Within harmonic phonons (r2SCAN+U, with PBEsol+U's Born charges), hexagonal FeInO3 is found to have a harmonic heat capacity at 298 K by r2SCAN+U of 97.0 J/(mol K). Within r2SCAN+U, harmonic, at constant volume, KVO3 (space group Pbcm) is found to have a harmonic heat capacity at 298 K by r2SCAN+U of 95.5 J/(mol K). Within r2SCAN+U, harmonic, at constant volume, Sr2MgMoO6 (space group I4/m) (element: Sr) is found to have a harmonic heat capacity at 298 K by r2SCAN+U of 196 J/(mol K). Within r2SCAN+U, harmonic, at constant volume, V2O5 (space group P42/m) is found to have a harmonic heat capacity at 298 K by r2SCAN+U of 124.6 J/(mol K). When V2O5 (Pmmn) is measured, the heat capacity is 127.3 J/(mol K) (298 K). Within r2SCAN+U, harmonic, at constant volume, Li2TiO3 (space group Fddd) is found to have a harmonic heat capacity at 298 K by r2SCAN+U of 111.0 J/(mol K). In experiments on Li2TiO3 (C2/c), the heat capacity is 111.1 J/(mol K) (298.15 K, National Bureau of Standards selected value). Within r2SCAN+U, harmonic, at constant volume, AlTiBO5 (space group P21/c) is found to have a harmonic heat capacity at 298 K by r2SCAN+U of 121.6 J/(mol K). LiNi3O4 (space group Pm-3m) was studied in r2SCAN+U, harmonic, at constant volume, where its harmonic heat capacity at 298 K by r2SCAN+U equals 160.0 J/(mol K). LiScGeO4 (space group Pnma) (element: Li) was studied in r2SCAN+U, harmonic, at constant volume, where its harmonic heat capacity at 298 K by r2SCAN+U equals 129.5 J/(mol K). WO3 (space group Pnma) was studied in r2SCAN+U+rVV10, harmonic, at constant volume, where its harmonic heat capacity at 298 K by r2SCAN+U equals 72.4 J/(mol K). In the lab, WO3 (P21/c) shows a heat capacity of 73.8 J/(mol K) (298 K). CuCr2O4 (space group I41/amd) was studied in r2SCAN+U, harmonic, at constant volume, where its harmonic heat capacity at 298 K by r2SCAN+U equals 128.1 J/(mol K). Experiment gives it a heat capacity of 148.08 J/(mol K) (298 K). Ni4(PO4)3 (space group P21/c) was studied in r2SCAN+U, harmonic, at constant volume, where its harmonic heat capacity at 298 K by r2SCAN+U equals 319 J/(mol K).